AgBiSe2 (P-3m1, Z = 3, diffraction) | measured | unit cell volume 297.6 Å³
RbPuP2S7 (P21/c, Z = 4, diffraction) | measured | unit cell volume 1097 Å³
Sr2MnGaO5 (Ima2, Z = 4, diffraction) | measured | unit cell volume 482.1 Å³
CsGeBr3 (R3m, hexagonal axes, Z = 3, powder X-ray diffraction) | measured | unit cell volume 540.3 Å³
Ti5O9 (P1, Z = 2, diffraction) | measured | unit cell volume 295.3 Å³
Ca5(PO4)3F (fluorapatite, P63/m, Z = 2) | measured | unit cell volume 523.4 Å³
Ga2PbO4 (Ama2, Z = 4, diffraction) | measured | unit cell volume 421.8 Å³
Ba3(PO4)2 (R-3m, hexagonal axes, 39 atoms per cell) | measured | unit cell volume 570.3 Å³